We ran PET-OMAD, anharmonic (SCPH), at 300 K, on a structure that the potential relaxed and DFT didn't on BaMgSi [P4/nmm, No. 129] (temperature: 300) and found that its MLIP-based SCPH volume V at T = 300 K is 27.78 Å³ per atom and its S_vib (300 K, SCPH, MLIP) is 104.7 J/(mol K). When BaMgSi (P4/nmm) is measured, the volume is 27.88 Å³/atom (diffraction). We ran PET-OMAD, anharmonic (SCPH), at 300 K (on a structure that the potential relaxed and DFT didn't) on NaAg2YCl6 [R-3, No. 148] (temperature: 300) and found that its MLIP-based SCPH volume V at T = 300 K is 26.17 Å³ per atom and its S_vib (300 K, SCPH, MLIP) is 424 J/(mol K). We ran PET-OMAD, anharmonic (SCPH), at 300 K (on a structure that the potential relaxed and DFT didn't) on AgGeI3 [P6322] (temperature: 300) and found that its MLIP-based SCPH volume V at T = 300 K is 32.48 Å³ per atom and its S_vib (300 K, SCPH, MLIP) is 272.5 J/(mol K). When A15 Nb3Pt (temperature: 300) is calculated with PET-OMAD, anharmonic (SCPH), at 300 K (on a structure that the potential relaxed and DFT didn't), the MLIP-based SCPH volume V at T = 300 K is 17.01 Å³ per atom and the S_vib (300 K, SCPH, MLIP) is 146.0 J/(mol K). In experiments on Nb3Pt (Pm-3n), the volume is 17.13 Å³/atom (diffraction). We ran PET-OMat, anharmonic (SCPH), at 300 K, on a structure that the potential relaxed and DFT didn't on AcGaGe [I4_1md, No. 109] (temperature: 300) and found that its MLIP-based SCPH volume V at T = 300 K is 26.25 Å³ per atom and its S_vib (300 K, SCPH, MLIP) is 132.9 J/(mol K). We ran PET-OMat, anharmonic (SCPH), at 300 K, on a structure that the potential relaxed and DFT didn't on Rb3AuGe4 [Pmmn] (temperature: 300) and found that its MLIP-based SCPH volume V at T = 300 K is 35.31 Å³ per atom and its S_vib (300 K, SCPH, MLIP) is 402.4 J/(mol K). As measured, it has a volume of 32.68 Å³/atom (diffraction). When Mg3SiTe [R3m, No. 160] (temperature: 300) is calculated with PET-MAD, anharmonic (SCPH), at 300 K, on a structure that the potential relaxed and DFT didn't, the MLIP-based SCPH volume V at T = 300 K is 26.84 Å³ per atom and the S_vib (300 K, SCPH, MLIP) is 150.0 J/(mol K). We ran PET-OMAD, anharmonic (SCPH), at 300 K (on a structure that the potential relaxed and DFT didn't) on ScTaO4 [I4_1md, No. 109] (temperature: 300) and found that its MLIP-based SCPH volume V at T = 300 K is 11.87 Å³ per atom and its S_vib (300 K, SCPH, MLIP) is 111.6 J/(mol K). We ran PET-MAD, anharmonic (SCPH), at 300 K, on a structure that the potential relaxed and DFT didn't on NaAlSiO4 [I-4, No. 82] (temperature: 300) and found that its MLIP-based SCPH volume V at T = 300 K is 13.52 Å³ per atom and its S_vib (300 K, SCPH, MLIP) is 116.2 J/(mol K). Measurements on NaAlSiO4 (P32) find a volume of 13.44 Å³/atom (300 K, diffraction). Measurements on NaAlSiO4 (nepheline, P63) find a standard entropy of 124.3 J/(mol K) (298 K). We ran PET-OMAD, anharmonic (SCPH), at 300 K (on a structure that the potential relaxed and DFT didn't) on CsKNaBi [F-43m, No. 216] (temperature: 300) and found that its MLIP-based SCPH volume V at T = 300 K is 40.38 Å³ per atom and its S_vib (300 K, SCPH, MLIP) is 220.0 J/(mol K). When Na2SbAsSe4 [P1, No. 1] (temperature: 300) is calculated with PET-MAD, anharmonic (SCPH), at 300 K, on a structure that the potential relaxed and DFT didn't, the MLIP-based SCPH volume V at T = 300 K is 28.18 Å³ per atom and the S_vib (300 K, SCPH, MLIP) is 330.4 J/(mol K). When NaCuTe [P4/nmm] (temperature: 300) is calculated with PET-MAD, anharmonic (SCPH), at 300 K, on a structure that the potential relaxed and DFT didn't, the MLIP-based SCPH volume V at T = 300 K is 23.05 Å³ per atom and the S_vib (300 K, SCPH, MLIP) is 129.6 J/(mol K). In the lab, NaCuTe (P4/nmm) shows a volume of 22.73 Å³/atom (diffraction). We ran PET-MAD, anharmonic (SCPH), at 300 K, on a structure that the potential relaxed and DFT didn't on Rb3LaF6 [R3, No. 146] (temperature: 300) and found that its MLIP-based SCPH volume V at T = 300 K is 23.03 Å³ per atom and its S_vib (300 K, SCPH, MLIP) is 390 J/(mol K). We ran PET-OMAD, anharmonic (SCPH), at 300 K (on a structure that the potential relaxed and DFT didn't) on AgCaBr3 [R3c, No. 161] (temperature: 300) and found that its MLIP-based SCPH volume V at T = 300 K is 29.02 Å³ per atom and its S_vib (300 K, SCPH, MLIP) is 238.5 J/(mol K). We ran PET-MAD, anharmonic (SCPH), at 300 K, on a structure that the potential relaxed and DFT didn't on Na5LuW4O16 [C2/m, No. 12] (temperature: 300) and found that its MLIP-based SCPH volume V at T = 300 K is 14.76 Å³ per atom and its S_vib (300 K, SCPH, MLIP) is 614 J/(mol K). Measurements on Na5LuW4O16 (I41/a) find a volume of 14.07 Å³/atom (diffraction). We ran PET-OMAD, anharmonic (SCPH), at 300 K (on a structure that the potential relaxed and DFT didn't) on TlBr [P6_3/mmc, No. 194] (temperature: 300) and found that its MLIP-based SCPH volume V at T = 300 K is 36.36 Å³ per atom and its S_vib (300 K, SCPH, MLIP) is 123.0 J/(mol K). Measurements on TlBr (Pm-3m) find a volume of 31.52 Å³/atom (diffraction) and a standard entropy of 120 J/(mol K) (298 K). We ran PET-OMat, anharmonic (SCPH), at 300 K, on a structure that the potential relaxed and DFT didn't on ThOTe [P4/nmm] (temperature: 300) and found that its MLIP-based SCPH volume V at T = 300 K is 22.21 Å³ per atom and its S_vib (300 K, SCPH, MLIP) is 102.9 J/(mol K). When it is measured, the volume is 21.27 Å³/atom (100 K, diffraction). When NaBeN [Pnma, No. 62] (temperature: 300) is calculated with PET-MAD, anharmonic (SCPH), at 300 K, on a structure that the potential relaxed and DFT didn't, the MLIP-based SCPH volume V at T = 300 K is 12.00 Å³ per atom and the S_vib (300 K, SCPH, MLIP) is 49.2 J/(mol K). When K2SnSeO6 [Fm-3m, No. 225] (temperature: 300) is calculated with PET-OMAD, anharmonic (SCPH), at 300 K, on a structure that the potential relaxed and DFT didn't, the MLIP-based SCPH volume V at T = 300 K is 12.06 Å³ per atom and the S_vib (300 K, SCPH, MLIP) is 225 J/(mol K). When SrBr2 [Fm-3m, No. 225] (temperature: 300) is calculated with PET-OMAD, anharmonic (SCPH), at 300 K (on a structure that the potential relaxed and DFT didn't), the MLIP-based SCPH volume V at T = 300 K is 33.28 Å³ per atom and the S_vib (300 K, SCPH, MLIP) is 141.6 J/(mol K). In the lab, SrBr2 (P4/n) shows a volume of 32.22 Å³/atom (diffraction) and a standard entropy of 135.1 J/(mol K) (298 K). When cubic K3Bi [Fm-3m, No. 225] (temperature: 300) is calculated with PET-OMAD, anharmonic (SCPH), at 300 K (on a structure that the potential relaxed and DFT didn't), the MLIP-based SCPH volume V at T = 300 K is 40.63 Å³ per atom and the S_vib (300 K, SCPH, MLIP) is 213.6 J/(mol K). In experiments on K3Bi (P63/mmc), the standard entropy is 198 J/(mol K) (298 K). In experiments on K3Bi (P63/mmc), the volume is 45.17 Å³/atom (diffraction). We ran PET-OMAD, anharmonic (SCPH), at 300 K (on a structure that the potential relaxed and DFT didn't) on CaCu2HgCl6 [R-3] (temperature: 300) and found that its MLIP-based SCPH volume V at T = 300 K is 23.81 Å³ per atom and its S_vib (300 K, SCPH, MLIP) is 415 J/(mol K). When CrThP2O8 [P-1, No. 2] (temperature: 300) is calculated with PET-OMat, anharmonic (SCPH), at 300 K, on a structure that the potential relaxed and DFT didn't, the MLIP-based SCPH volume V at T = 300 K is 12.02 Å³ per atom and the S_vib (300 K, SCPH, MLIP) is 212 J/(mol K). We ran PET-OMat, anharmonic (SCPH), at 300 K, on a structure that the potential relaxed and DFT didn't on Th3ScPb3Bi [R3m, No. 160] (temperature: 300) and found that its MLIP-based SCPH volume V at T = 300 K is 32.67 Å³ per atom and its S_vib (300 K, SCPH, MLIP) is 389.6 J/(mol K). We ran PET-MAD, anharmonic (SCPH), at 300 K, on a structure that the potential relaxed and DFT didn't on CsCu3S2 [P-3m1, No. 164] (temperature: 300) and found that its MLIP-based SCPH volume V at T = 300 K is 27.87 Å³ per atom and its S_vib (300 K, SCPH, MLIP) is 241.8 J/(mol K). When LiCd4P3 [R3m, No. 160] (temperature: 300) is calculated with PET-OMAD, anharmonic (SCPH), at 300 K (on a structure that the potential relaxed and DFT didn't), the MLIP-based SCPH volume V at T = 300 K is 21.41 Å³ per atom and the S_vib (300 K, SCPH, MLIP) is 304.8 J/(mol K). When chalcopyrite BeSnAs2 (temperature: 300) is calculated with PET-MAD, anharmonic (SCPH), at 300 K, on a structure that the potential relaxed and DFT didn't, the MLIP-based SCPH volume V at T = 300 K is 22.45 Å³ per atom and the S_vib (300 K, SCPH, MLIP) is 115.2 J/(mol K). We ran PET-OMAD, anharmonic (SCPH), at 300 K (on a structure that the potential relaxed and DFT didn't) on BaSn4Te5 [I4/mmm, No. 139] (temperature: 300) and found that its MLIP-based SCPH volume V at T = 300 K is 34.37 Å³ per atom and its S_vib (300 K, SCPH, MLIP) is 534 J/(mol K). We ran PET-OMat, anharmonic (SCPH), at 300 K, on a structure that the potential relaxed and DFT didn't on AgPrBr4 [P-6, No. 174] (temperature: 300) and found that its MLIP-based SCPH volume V at T = 300 K is 28.76 Å³ per atom and its S_vib (300 K, SCPH, MLIP) is 294.0 J/(mol K). We ran PET-OMAD, anharmonic (SCPH), at 300 K, on a structure that the potential relaxed and DFT didn't on CrB-type YSi (temperature: 300) and found that its MLIP-based SCPH volume V at T = 300 K is 21.27 Å³ per atom and its S_vib (300 K, SCPH, MLIP) is 56.0 J/(mol K). When AgAuO2 [P2_1/c, No. 14] (temperature: 300) is calculated with PET-MAD, anharmonic (SCPH), at 300 K, on a structure that the potential relaxed and DFT didn't, the MLIP-based SCPH volume V at T = 300 K is 14.58 Å³ per atom and the S_vib (300 K, SCPH, MLIP) is 118.0 J/(mol K). We ran PET-OMat, anharmonic (SCPH), at 300 K, on a structure that the potential relaxed and DFT didn't on LiLaBe4C4 [P4/mmm, No. 123] (temperature: 300) and found that its MLIP-based SCPH volume V at T = 300 K is 9.26 Å³ per atom and its S_vib (300 K, SCPH, MLIP) is 133 J/(mol K).